{"formula": "C17H12O5", "sg": "P21", "xc": "r2SCAN+rVV10", "electron effective mass at 10° from [10−1] [m₀]": 6.9, "electron effective mass along [010] [m₀]": 11, "me* (21° from a*) [m₀]": 16}
{"formula": "SrBiO2Br", "sg": "Cmcm", "xc": "DFT-r2SCAN", "ε∞": 4.09, "phonon contribution to the static permittivity": 8.85, "index of refraction": 2.02, "birefringence magnitude": 0.156, "optical reflectivity at photon energies below Eg": 0.114, "high-frequency polarizability α∞ [Å³ per formula unit]": 12.9}
{"formula": "baddeleyite (zirconium(IV) oxide)", "case": "Mg on the Zr site (Mg_Zr)", "xc": "PBE0", "metastable (0/-) level relative to the valence band maximum [eV]": 2.09, "metastable (-/2-) level relative to the valence band maximum [eV]": 1.39}
{"formula": "Y3Si2O8Cl", "sg": "Pnma", "xc": "DFT-r2SCAN", "CBM effective mass [m₀]": 1.30}
{"formula": "CeTe3 (cerium tritelluride)", "sg": "Cmcm", "experiment": "CeTe3 (Ama2): volume = 31.13 Å³/atom (diffraction)", "xc": "LAK", "mean atomic volume [Å³ per atom]": 34}
{"formula": "YAg2Si2", "sg": "I4/mmm", "case": "single strontium impurity atom", "xc": "DFT-r2SCAN", "remark": "it replaces Y; with a chemical potential of -2.1 eV for the replaced atom", "dissolution energy from the elemental solute [eV]": -1.46}
{"formula": "BiInS3", "sg": "Pnma", "case": "vanadium on the In site", "xc": "r2SCAN+rVV10 with HSE06 band edges", "no. of unpaired electrons for defect charge +2": 0.00, "no. of unpaired electrons for defect charge +1": 1, "no. of unpaired electrons for defect charge 0": 2, "no. of unpaired electrons for defect charge -1": 3}
{"formula": "Ba2RhAs", "sg": "Amm2", "xc": "r2SCAN+rVV10", "DOS(EF) [per eV per atom]": 0.17}
{"formula": "orthorhombic PtGe2(110) grown on cubic SrTiO3(100)", "xc": "r2SCAN+rVV10", "remark": "this method failed a lab check: work of separation", "ideal work of separation (W_sep) [J m-2]": 0.78}
{"formula": "Ta6Mo5Fe", "sg": "Immm", "xc": "PBEsol+DMFT at 600 K with a fixed double counting", "proportion of states on the magnetic ions at the poorer edge of the DMFT band gap, defined as 0 if the gap is absent or set by a broad band [%]": 0.00}
{"formula": "K2Np3O8(TeO3)2", "sg": "P-1", "xc": "DFT-HSE06", "calculated energy gap [eV]": 3.3}
{"formula": "Li2Ba7Sn2P12O40", "sg": "P-1", "xc": "MACE-MPA-0 (machine-learned potential)", "heat of formation [eV atom⁻¹]": -2.7}